DFT results

When β-Sn (at 3 gigapascals) is calculated with GGA-PBEsol, the a is 5.736 angstrom, the cell parameter along the c axis is 3.114 angstrom, the ρ is 7.694 g/cm³, the average nearest-neighbor distance ⟨dNN⟩ is 2.972 angstrom, the minimum first-shell distance around Sn is 2.972 angstrom and the maximum first-shell Sn–neighbour separation r_max is 3.114 angstrom. As measured, Sn (A5, I41/amd) at ambient pressure has a density of 7.3 g/cm³ (298 K). As measured, Sn (beta (white tin), I41/amd) at ambient pressure has a = 5.832, c = 3.182 Å (298 K, average of several determinations).
We ran Vashishta (force field) on 3C-SiC (F-43m, no. 216) (+4.5% [111] uniaxial strain) and found that its atomic volume is 11 Å3/atom. When unstrained SiC (F-43m) is measured, the volume is 10.35 Å³/atom (diffraction).
When L10 PtZn (P4/mmm, no. 123) is calculated with GGA-PBE, the DOS within ~0.2 eV of EF is 0.223 states/eV per atom, the average band velocity magnitude at EF is 10.80 10⁵ m/s, the Hill-averaged shear modulus GH is 63.71 GPa, the Young's modulus (Voigt–Reuss–Hill average) is 170.4 GPa, the c11 is 286.7 GPa and the c12 is 98.11 GPa.
When CaF2-type CoSi2 (+1% [110] uniaxial strain) is calculated with PET-MAD-S 1.6 (machine-learned potential), the frequency of the lowest Γ-point optical mode (negative values denote imaginary frequencies) is 295.2 cm⁻¹.